* BAlN2 in P-4m2: RPBE volume 8.2 Å³/atom
* brucite-type H<sub>2</sub>FeO<sub>2</sub>, nanosheet, thickness of 5 layers: rev-vdW-DF2 (remark: doubtful) cleavage energy 2.51 J/m2
* MgGeN2 in R-3m: PW91 static dielectric constant 24.2
* HfVMoN in P4/nmm: r2SCAN meta-GGA density 10.55 g/cm³, cohesive energy 6.37 eV/atom, states at Fermi level 0.34 per eV per atom
* ordered AgHg<sub>0.5</sub>Zn<sub>0.5</sub> in P4/mmm: anisotropic Eliashberg theory in PBEsol superconducting temperature by anisotropic Eliashberg theory 0.1 K
* Mg<sub>2</sub>Ti<sub>2</sub>C in P-3m1: DFT (PBEsol) resistivity at 300 K 16.9 μΩ cm
* wurtzite lithium iodide: GW (G0W0 from PBE) calculated band gap 6.29 eV [expt.: LiI (P63mc): optical gap 6.12 eV (film, exciton spectrum)]
* YIn<sub>2</sub>Cu<sub>3</sub>O<sub>6</sub> in C2/m: PBEsol+U (remark: doubtful: it includes the strain energy of another functional's geometry) energy of mixing from YCuO2 and InCuO2 in the R-3m structure 22.71 meV/atom
* half-Heusler NbRuSb in F-43m: DFT-LDA lowest optical phonon at the zone centre (negative if imaginary) 191.8 cm⁻¹
* Cs2Ag2ZrTe4 in C222: HSE06 hybrid DFT calculated band gap 1.98 eV
* Zr<sub>2</sub>RhIrBi<sub>2</sub> in I-42d: r2SCAN+rVV10 electron effective mass 0.36 m_e
* Mg<sub>2</sub>Pt<sub>2</sub>Zn in I4/mmm: r2SCAN meta-GGA density 10.57 g/cm³, energy above competing phases 140 meV/atom, cohesive energy 3.89 eV/atom, states at Fermi level 0.29 per eV per atom
* ordered ZnSe<sub>0.5</sub>Te<sub>0.5</sub> in R3m: PET-OMAD-S (machine-learned potential) (remark: without LO-TO splitting) highest zone-center phonon 211 cm-1
* Al<sub>3</sub>PAsSb in P3m1: mBJ hole mass (harmonic mean over directions) 0.301 m_e
* Sc5Al3 in P63/mcm: r2SCAN meta-GGA magnetic moment 0.00 μB/atom
* In3Ga4AlP8 in Pm, neutral P vacancy (site 8 of 8), 32-atom cell: DFT (PBE) mean outward shift of the defect site's first shell of neighbours -0.104 Å, largest shift of a host atom 0.602 Å